Simulation summary

ordered Sc₃In₀.₇₅Al₀.₂₅ (space group P4/mmm)
functional: r2SCAN
magnetic moment on the aluminum atom: -0.07 μ_B

Ce₆BiS₁₂ (space group R-3)
functional: r²SCAN+rVV10
magnetic moment on the cerium atom: 0.58 μ_B

K₄Pu₃ZrS₈ (space group R-3m)
functional: r²SCAN+rVV10
magnetic moment on the plutonium atom: 4.85 μ_B
magnetic moment on the zirconium atom: 0.20 μ_B

V₃CrMn (space group Cmcm)
functional: r2SCAN
magnetic moment on the chromium atom: 1.36 μ_B
magnetic moment on the manganese atom: 1.69 μ_B

MnAu₈Al₂ (space group P-1)
functional: r2SCAN
magnetic moment on the manganese atom: 4.36 μ_B

Zr4Zn (space group I4/m)
functional: r2SCAN
magnetic moment on the zirconium atom: 0.07 μ_B

CoNi₉Rh₂ (space group P4/mmm)
functional: r2SCAN
magnetic moment on the cobalt atom: 2.05 μ_B
magnetic moment on the rhodium atom: 0.82 μ_B

PdTa₃S₆ (space group P6₃/mcm)
functional: r2SCAN
magnetic moment on the palladium atom: 0.31 μ_B
magnetic moment on the sulfur atom: 0.03 μ_B

CoPt3 (space group Imm2)
functional: r2SCAN
magnetic moment on the cobalt atom: 2.30 μ_B
observed: CoPt3 (Pm-3m): ordered moment = 1.64 μB (for Co, polarized neutron diffraction)

Co₃Ir (space group P6₃/mmc)
functional: r2SCAN
magnetic moment on the cobalt atom: 2.02 μ_B
magnetic moment on the iridium atom: 0.82 μ_B

CoNi₅Pt₂ (space group I4/mmm)
functional: r2SCAN
magnetic moment on the cobalt atom: 2.16 μ_B
magnetic moment on the platinum atom: 0.26 μ_B

Ti₄Fe₂O (space group Fd-3m)
functional: r2SCAN
magnetic moment on the iron atom: 2.00 μ_B